Simulation summary

As measured, Co3(PO4)2 (P21/c) has a bulk modulus of 75 GPa (farringtonite-type monoclinic, 300 K, high-pressure powder XRD). Calculations on sarcopside-type cobaltous phosphate with r²SCAN+U yield a pressure coefficient of the band gap dE_g/dP of -16.1 meV/GPa, a calculated derivative of the band gap with respect to ln V of 1.61 eV, a calculated logarithmic volume derivative of the minimum direct bandgap of 1.31 eV, a log-log slope of magnetic moment versus volume of 0.05 and a B of 99.8 GPa. With r2SCAN, we obtain for a (100)-oriented surface of TlICl₄ (#140) a surface energy σ of 0.10 J/m2. With r2SCAN, we obtain for Co2Pd4As3 (Amm2) a real part ε_1 of the complex permittivity for 633 nm light of 2.1 and an optical dielectric constant (imaginary part, 633 nm) of 21. With r²SCAN+rVV10, for the best-conducting or the mean polarisation, we obtain for Bi7Te (R-3m) (remark: above a zero of ε1 at 0.56 eV that is too damped to count) a lowest plasmon energy (best-conducting or mean polarization) of 13.88 eV. Calculations on MnMo₃N₂ (#44) with r2SCAN yield a largest atomic magnetic moment of 3.04 μ_B, a volume magnetization μ_0M of 0.48 T, an abs(P(E_F)) of 36 % and an energy gain of the FM state over the most stable alternative spin configuration of 6 meV per magnetic atom. In experiments on SiC (6H, P63mc), the defect level above the valence band is 723 meV (for B, acceptor, cubic site c1). In experiments on SiC (phase not stated), the defect level above the valence band is 0.4 eV (for B, acceptor, thermal activation energy at low concentration). Calculations on B on Si's site in 27R-SiC (R3m) (site 3a at 0 0 0.44) with HSE06 (remark: further charges may be stable) yield a charge-state transition level (0/1-) referenced to the VBM of 0.40 eV and a charge-state transition level (0/1-) under the CBM of 2.52 eV. Calculations on largely disordered Ti3Ni on amorphous ZrO2 with 2 O/nm² between them with r2SCAN (remark: a learned potential made the glass; this method failed its lab check) yield a gate electrode EWF of 3.584 eV. Calculations on a (112̄0)-oriented surface of Al₅C₃N (#186) (Al₅C₃N-terminated, with Al₅C₃N beneath, from the bulk band edges) with HSE06 yield an E_vac − E_CBM of 3.07 eV. With r2SCAN, we obtain for La₅NiGe₃ (#193) a Bader volume averaged over La sites of 24.9 Å³, a Bader volume averaged over Ni sites of 22.8 Å³ and a Bader volume averaged over Ge sites of 35.6 Å³. Calculations on Mg₃SeS₂ (#9) (at T = 300 K) with r2SCAN yield a phonon thermal conductivity (κ_ph) of 13 W/m·K, an isotopically pure κ_ph of 14 W/m·K, a lattice thermal conductivity at a crystallite size of 100 nm of 6.9 W/m·K, a lattice contribution to the thermal diffusivity of 8.7 mm²/s, a C_V/V of 1.55 MJ/(m³ K) and a heat-capacity-weighted anharmonic phonon linewidth as a percentage of frequency of 0.69. Calculations on GaMoO₄F (#129) with r2SCAN yield a shear modulus G of 50.6 GPa, an E of 131 GPa, a Poisson ratio (ν) of 0.30, a crystallographic density D_x of 4.52 g cm⁻³, a B of 104 GPa and a universal anisotropy factor A_U of 0.46. Calculations on a (101)-oriented surface of Ti₄FeRh (#123) (8.6 Å thick layer) with PBEsol yield a workfunction of 3.38 eV. With PET-MAD-S 1.6 (machine-learned potential), we obtain for Sn₅C₄Ge (#119) a lowest Γ-point phonon frequency excluding acoustic modes (imaginary reported as negative) of 52.70 cm⁻¹. When Zr3N4 (I-43d) is measured, the volume is 10.94 Å³/atom (diffraction). With r2SCAN, we obtain for cubic trizirconium tetranitride a cell volume per atom of 11.1 Å3/atom. Calculations on KHgNiCl₆ (#5) with HSE06 yield a maximum absolute site-projected moment within Ni spheres of 1.63 μ_B, a maximum absolute site-projected moment within Cl spheres of 0.14 μ_B and a maximum absolute site-projected moment within Hg spheres of 0.12 μ_B. With r2SCAN, we obtain for a (001)-oriented surface of thallous tetrafluoroborate (#62) (F-terminated, with F and Tl beneath) a surface energy σ of 0.12 J/m2. Calculations on Ce on Si's site in beta-Si3N4 (P63/m) with DD-RSH-CAM yield a charge-state transition level (0/1-) referenced to the VBM of 3.72 eV, a charge-state transition level (0/1-) under the CBM of 3.19 eV, a charge-state transition level (1-/2-) referenced to the VBM of 6.62 eV, a charge-state transition level (1-/2-) under the CBM of 0.30 eV, a charge-state transition level (2-/3-) referenced to the VBM of 6.91 eV and a charge-state transition level (2-/3-) under the CBM of 0.00 eV. With SevenNet-l3i5 (machine-learned potential), we obtain for Sc3In2AlN6 (Amm2) a formation energy per atom of -0.99 eV/atom. With r²SCAN+U, we obtain for Ag₇NiF₁₂ (#148) a volume magnetization μ_0M of 0.14 T and a spin polarization ratio at the Fermi level of -96 %. Calculations on wolframite indium orthotantalate with r2SCAN yield an elongation of the Wulff shape of 1.35, a flatness of the Wulff polyhedron of 1.16, a fractional area of the dominant set of symmetry-equivalent faces on the Wulff polyhedron of 34 %, an area-averaged γ of the equilibrium crystal shape (ECS) of 1.20 J/m2, an E_f of a 5 nm nanoparticle of -2.513 eV/atom and a degree of sphericity of the equilibrium crystal habit of 0.91. With PBEsol, we obtain for germanium disulphide (#122) ((110) biaxial strain, ε = -1.2%) a lowest Γ-point phonon frequency excluding acoustic modes (imaginary reported as negative) of 88.49 cm⁻¹. Calculations on Zr₅AgSb₃ (#193) with r2SCAN yield a Bader partial charge averaged over Zr sites of 1.16 e, a Bader partial charge averaged over Ag sites of -1.07 e and a Bader partial charge averaged over Sb sites of -1.57 e. Calculations on Rb2CeCl8 (C2/m) with r²SCAN+rVV10 shifted to the HSE06 gap yield an index of refraction along b at a wavelength of 589 nm of 1.71, an index of refraction at 16° to the a-axis for a wavelength of 589 nm of 1.74 and a refractive index at 589 nm at 38° to the c axis of 2.01. Calculations on melt-quenched amorphous Al₀.₆₉Sc₀.₃₁O₁.₅ with r²SCAN with HSE06's shift (remark: a learned potential made the glass) yield a calculated Tauc gap of 5.932 eV and an index of refraction (n) for 633 nm light of 1.811.